compound; symmetry; case; measured; method; remark; result
TlCaSeBr; R3m; -; -; r2SCAN + SOC; -; "spin-orbit-induced spin splitting in the valence band 8 meV; α (VB spin splitting) 0.16 eV Å; CB spin splitting 590 meV"
rhombohedral As2Te2Se (0001) surface; R-3m; Te termination above As; -; r2SCAN+rVV10; -; theoretical surface gap 0.60 eV
hexagonal titanium monoselenide; P63/mmc; uniaxial [0001] strain of -0.5%; -; DFT (PBEsol); without LO-TO splitting; highest phonon wavenumber at q = 0 (without LO–TO splitting) 277 cm^-1
tetragonal barium copper aluminum silicide Ba2CuAl4Si3; P-4m2; -; -; DFT (r2SCAN); -; resistivity–mean free path product along the worst axis 122 ×10⁻¹⁶ Ω m²
β-W(100)/SiO2(110) [I-42d] contact; -; -; W on SiO2 (amorphous): Schottky barrier for electrons 3.6 eV (film, 300 K, photoelectric threshold, metal into oxide, internal photoemission); r2SCAN+rVV10 with HSE06 band edges; this method failed a lab check: a barrier's change between two metals on one substrate; "Ec − EF at the interface 2.84 eV; EF − Ev at the interface 4.99 eV"
Pr(SO4)(OH); P21/c; -; -; DFT (r2SCAN); without LO-TO splitting; highest phonon wavenumber at q = 0 (without LO–TO splitting) 3686 cm^-1
trigonal strontium nickel copper phosphide Sr3Ni2Cu2P4; P-3m1; -; -; DFT (r2SCAN); -; "real dielectric function ε1(633 nm) 2.5; imaginary part of the relative permittivity at 633 nm 7.8"
orthorhombic Hf-Bi compound HfBi; Cmcm; -; -; DFT (r2SCAN); -; magnetic moment per atom 0.0 μB/atom
triclinic Zr2HfS5Te; P1; -1% isotropic strain within the (001) plane; -; rev-vdW-DF2; -; theoretical smallest valence-to-conduction band gap at the same k-point 0.941 eV
Ba2SrRhO6; C2/m; -; -; r2SCAN shifted to the HSE06 gap; -; "n(589 nm) at 23° from the b axis 2.95; refractive index at 589 nm in a direction 55° from the a axis 3.10; refractive index n for 589 nm light polarised at 16° to the c axis 3.19"
triclinic C22H28Cd2Cl2N4O6; P-1; -; -; r2SCAN+rVV10; -; "G 4.9 GPa; Young's modulus of elasticity 12.9 GPa; Poisson coefficient 0.33; mass per unit volume 1.82 g/cm³; K 11.9 GPa; universal anisotropy index A^U 4.4"
tetragonal barium cobalt nickel arsenide BaCoNiAs2; I-4m2; -; -; DFT (r2SCAN); -; "G 38.2 GPa; Young's modulus of elasticity 97.6 GPa; Poisson coefficient 0.28; mass per unit volume 6.74 g/cm³; K 72.7 GPa; universal anisotropy index A^U 0.91"
Ti2CuAl2; I4mm; +1% biaxial strain in the (001) plane; -; DFT (r2SCAN); -; "a-axis lattice constant 2.876 Å; lattice parameter c 18.28 Å; mass per unit volume 4.684 g/cm³; mean NN distance 2.676 Å; shortest bond length from Al to its first coordination sphere 2.524 Å; longest Al bond length in the first coordination shell 2.876 Å"
C2H3BF4LiN; P21/c; -; volume 11.87 Å³/atom (110 K, diffraction); r2SCAN+rVV10; -; average volume per atom 11 Å3/atom
a-Hf0.58Si0.29Ti0.13Ox; -; -; -; r2SCAN+rVV10; a learned potential made the glass; dens. 6.53 g/cm³
NaAc2OsSe6; Fm-3m; -; -; BEEF-vdW; -; D(E) averaged from about 0.2 eV below to about 0.2 eV above EF 1.021 states/eV per atom
cubic La-Y-Mg-In compound LaYMgIn; F-43m; -; -; DFT (r2SCAN); -; "average net Bader charge per La atom 0.94 e; average net Bader charge per Y atom 1.28 e; average net Bader charge per Mg atom -0.18 e; average net Bader charge per In atom -2.05 e"
P-3m1 MgCl2(0001) on P42/nmc HgI2(001); -; -; -; r2SCAN+rVV10; -; "work of separation (WoS) 0.148 J m-2; shortest interatomic distance across the interface 3.78 Å; potential step due to the interface dipole 0.0114 eV"
cubic Gd2Te2O7; Fd-3m; -; -; DFT (r2SCAN); -; theoretical electronic band gap 1.4 eV
a-O-Ge (33.3 at.% Ge, balance O); -; N at an interstitial site (N(i)); -; hybrid DFT (HSE06); "this method failed its lab check; a learned potential made the glass; often metastable"; std. dev. of the -1/-2 charge transition level (above VBM, over sites) 0.34 eV
monoclinic ZnCu2SiSe2S2; Pc; temperature: 600, bands: hse06, carriers: holes, doping: 19; -; perturbation theory (r2SCAN); -; AMSET input high-frequency relative permittivity 7.3
tetragonal tantalum molybdenum boride TaMo2B2; P4/mbm; -; -; DFT (r2SCAN); -; "ε2^inter(0.5 eV) 70; ε2^inter(0.75 eV) 46; ε2^inter(1 eV) 36; ε2^inter(1.25 eV) 35; ε2^inter(1.5 eV) 26; ε2^inter(2 eV) 19"
monoclinic silicon; C2/m; -; "Si (cubic, Fd-3m): band gap 1.12 eV (298 K); Si (phase not stated): smallest direct gap 3.4 eV (4.2 K, at the Γ point)"; hybrid DFT (HSE06); -; "theoretical Eg (direct) 1.10 eV; theoretical fundamental gap including spin–orbit effects 0.81 eV"
tetragonal Rb2CuO2Cl4; I4/mmm; -; -; r2SCAN+rVV10; -; "E_hull 24 meV atom⁻¹; cohesive energy 3.17 eV atom⁻¹; mass per unit volume 2.94 g/cm³"
WMoSe4; P-6m2; P-6m2 order with 50% unlike pairs; -; mBEEF; doubtful: it includes the strain energy of another functional's geometry; formation energy -0.5 eV atom⁻¹
monoclinic Ba2B6O13H4; P21; single point on the r2SCAN geometry; -; LC-ωPBE; -; theoretical electronic band gap 12.9 eV
orthorhombic InAsS3 (101) surface; Pnma; As termination above S and S, from the bulk band edges; -; hybrid DFT (HSE06); -; surface ionization potential 5.7 eV
triclinic cesium silver molybdenum bromide CsAg2MoBr8; P-1; -; -; r2SCAN+U+rVV10; -; "principal component of the electric field gradient at the molybdenum site -1.46 ×10²¹ V/m²; EFG asymmetry parameter η at the Mo site 0.52; size of the Mo NMR quadrupolar coupling CQ 0.778 MHz; highest pure quadrupole resonance frequency of molybdenum 0.223 MHz"
orthorhombic strontium tin sulfide Sr2SnS4 (110) surface; Ama2; -; -; DFT (r2SCAN); -; surface ionization potential 6.5 eV
Ta2Pt9Al; P4/mmm; -; -; DFT (r2SCAN); -; average volume per atom 15 Å3/atom
rhombohedral barium carbonate; R3m; -; -; DFT (r2SCAN); signs depend on the cell's orientation; "piezoelectric strain constant d15 2.7 pC/N; piezoelectric strain constant d22 -0.3 pC/N; piezoelectric strain constant d31 3.5 pC/N; piezoelectric strain constant d33 -23.7 pC/N"
BeP2; C2/c; Rh substituting for P (site 1 of 5), 1 in 16; -; GW (G₀W₀@r2SCAN); -; "theoretical widest gap in the density of states around EF 1.347 eV; theoretical E_LUMO − E_HOMO 1.347 eV"